{"formula": "In2(CN2)3", "sg": "R-3c", "case": "P on N's site, in equilibrium with the phases into which the crystal would decompose", "xc": "r2SCAN with HSE06 band edges", "remark": "further charges may be stable", "formation energy with Fermi level at valence band top (charge +3) [eV]": 1.45, "formation energy with Fermi level at valence band top (charge +2) [eV]": 1.62, "formation energy with Fermi level at valence band top (charge +1) [eV]": 2.35, "formation energy with Fermi level at valence band top (charge 0) [eV]": 3.37, "formation energy with Fermi level at valence band top (charge -1) [eV]": 7.03}
{"formula": "NiNTe", "sg": "P21/c", "xc": "r2SCAN+rVV10", "states at Fermi level with spin-orbit coupling [per eV per atom]": 0.46}
{"formula": "In2SiS3", "sg": "P-1", "xc": "HSE06 + SOC", "undoped Seebeck coefficient (900 K) [μV/K]": -108}
{"formula": "SrBi2F11", "sg": "Ibam", "xc": "r²SCAN", "formation energy [eV per atom]": -2.53}
{"formula": "Nb2MoO8", "sg": "P1", "case": "holes", "xc": "HSE06 + SOC", "highest power factor over relaxation time (300 K) [×10¹⁰ W/(m K² s)]": 12, "highest power factor over relaxation time (600 K) [×10¹⁰ W/(m K² s)]": 28, "highest power factor over relaxation time (900 K) [×10¹⁰ W/(m K² s)]": 41}
{"formula": "ICl", "sg": "P21/c", "xc": "r²SCAN", "cohesive energy [eV per atom]": 1.47}
{"formula": "boron subarsenide (B6As)", "case": "300 K", "xc": "r²SCAN", "cubic forces at classical thermal displacements percent of harmonic": 12, "four phonon percent of heat carrying phonons scattering": 1, "tunnelling percent of conductivity": 0.00}
{"formula": "Rb4OBr2", "sg": "I4/mmm", "case": "(100) surface, 10.8 Å film", "xc": "HSE03", "theoretical band gap [eV]": 1.55}
{"formula": "Gd-Ni-Al compound GdNiAl4", "sg": "Cmcm", "xc": "r²SCAN", "formation energy [eV per atom]": -0.57}
{"formula": "Rh-Cu-Zn compound RhCu5Zn2", "sg": "Pbam", "xc": "r²SCAN", "states at the Fermi level [per eV per atom]": 0.30}
{"formula": "non-crystalline (SiO2)0.345(Ga2O3)0.149(ZnO)0.287(WO3)0.218", "xc": "r2SCAN+rVV10", "remark": "a learned potential made the glass; this method failed its lab check; its conductivities tend to be low", "Allen-Feldman thermal conductivity (100 K) [W/(m K)]": 0.333, "Allen-Feldman thermal conductivity (150 K) [W/(m K)]": 0.425, "Allen-Feldman thermal conductivity (200 K) [W/(m K)]": 0.484, "Allen-Feldman thermal conductivity (250 K) [W/(m K)]": 0.525, "Allen-Feldman thermal conductivity (400 K) [W/(m K)]": 0.599, "Allen-Feldman thermal conductivity (500 K) [W/(m K)]": 0.625}
{"formula": "interface between crystalline CuW and a-HfSiO4", "xc": "r²SCAN", "remark": "a learned potential made the glass; this method failed its lab check", "effective work function [eV]": 4.356}
{"formula": "hafnium platinum indium antimonide (Hf2Pt2InSb)", "sg": "I-42d", "xc": "r²SCAN", "energy above hull [meV/atom]": 0.0, "cohesive energy [eV/atom]": 5.88, "density [g/cm³]": 12.77, "formation energy with spin-orbit coupling [eV/atom]": -1.039}
{"formula": "barium vanadium oxide (Ba3VO5)", "sg": "I4/mcm", "case": "Sr_Ba defect (10-fold site), 1 out of 12", "xc": "SCAN+rVV10", "remark": "doubtful: it includes the strain energy of another functional's geometry", "substitution energy [eV]": 0.52}
{"formula": "CuNiIrS4", "sg": "Imma", "case": "Mn substituting for Ni, 1 in 4", "xc": "HISS", "net spin moment of the cell [μB]": 3, "largest spin moment on one atom [μB]": 3.583}
{"formula": "Rb2NaNpO4", "sg": "P2/m", "xc": "r2SCAN+U", "magnetisation [T]": 0.17}
{"formula": "Ga4B3As7", "sg": "R3m", "xc": "PET-OMAD-S (machine-learned potential)", "remark": "without LO-TO splitting", "highest zone-center phonon [cm⁻¹]": 623}
{"formula": "Pb2V5O12", "sg": "P2/c", "xc": "r2SCAN+U", "electrons per atom (filled shells, O 2p)": 4.8, "band centre from the valence band top (filled shells, O 2p) [eV]": -4.14}
{"formula": "BiAl2SbO8", "sg": "Cmmm", "xc": "r²SCAN", "elastic constant (C11) [GPa]": 541, "elastic constant (C12) [GPa]": 16.8, "elastic constant (C13) [GPa]": 88.8, "elastic constant (C22) [GPa]": 363, "elastic constant (C23) [GPa]": 183, "elastic constant (C33) [GPa]": 439}
{"formula": "barium calcium oxide (Ba2CaO3)", "sg": "P-3m1", "xc": "HSE", "theoretical least direct gap [eV]": 3.80, "theoretical band gap with spin-orbit coupling [eV]": 3.64}
{"formula": "silver gold antimonide (Ag3Au12Sb)", "sg": "P4/mmm", "xc": "r²SCAN", "states at the Fermi level per eV per atom of its element (Ag 4d)": 0.042, "states at the Fermi level per eV per atom of its element (Au 5d)": 0.081, "states at the Fermi level per eV per atom of its element (Sb 5s)": 0.046, "states at the Fermi level per eV per atom of its element (Sb 5p)": 0.49}
{"formula": "iron niobium nitride (FeNbN)", "sg": "P4/nmm", "xc": "r²SCAN", "mean Bader charge (Fe) [e]": -0.03, "mean Bader charge (Nb) [e]": 1.72, "mean Bader charge (N) [e]": -1.69}
{"formula": "Ta-Fe-Rh-Zn compound TaFeRhZn", "sg": "F-43m", "xc": "r²SCAN", "interband ε2 (3 eV)": 22, "interband ε2 (5 eV)": 11}
{"formula": "SbAs3Se6", "sg": "P21/m", "case": "Sn_Sb defect", "xc": "HSE", "remark": "further charges may be stable", "transition level above valence band (+1/-1) [eV]": 0.06, "transition level below conduction band (+1/-1) [eV]": 0.88}
{"formula": "Al2CO", "sg": "R-3m", "case": "electrons", "xc": "r2SCAN + SOC", "Seebeck coefficient at 600 K (doping 1e+18 per cm³) [μV/K]": -439, "Seebeck coefficient at 600 K (doping 1e+19 per cm³) [μV/K]": -246, "Seebeck coefficient at 600 K (doping 1e+20 per cm³) [μV/K]": -89}
{"formula": "non-crystalline (In2O3)0.446(Al2O3)0.207(WO3)0.198(ZnO)0.149", "xc": "r2SCAN+rVV10", "remark": "a learned potential made the glass; this method failed its lab check; its conductivities tend to be low", "Allen-Feldman thermal conductivity (600 K) [W/(m K)]": 0.808}
{"formula": "Ta2Nb2CN3", "sg": "Pmm2", "xc": "PET-OMat-S (machine-learned potential)", "lowest optical phonon at the zone centre (negative if imaginary) [cm⁻¹]": 115.7}
{"formula": "KNbOBr2Cl2", "sg": "C2", "xc": "r2SCAN+rVV10", "electrons per atom (filled shells, Br 4p)": 5.4, "band centre from the valence band top (filled shells, Br 4p) [eV]": -1.15, "electrons per atom (filled shells, Cl 3p)": 5.4, "band centre from the valence band top (filled shells, Cl 3p) [eV]": -1.83}
{"formula": "Fe-Co-In compound FeCo4In5", "sg": "P4/mmm", "xc": "TM", "density of states within about 0.2 eV of the Fermi level [states/eV per atom]": 0.683, "largest spin moment on one atom [μB]": 2.314}
{"formula": "CdI2-type SiS2", "case": "pressure: 8 GPa", "xc": "HSE06+D3", "theoretical band gap [eV]": 1.83}
{"formula": "Zr3NiIr2Ga2Al", "sg": "Amm2", "xc": "r²SCAN", "states at Fermi level with spin-orbit coupling [per eV per atom]": 0.42}
{"formula": "TlTiO(PO4)", "sg": "Pnna", "measured": "TlTiO(PO4) (Pna21): volume 13.72 Å³/atom (293 K, diffraction)", "xc": "r²SCAN", "volume [Å³ per atom]": 13.8}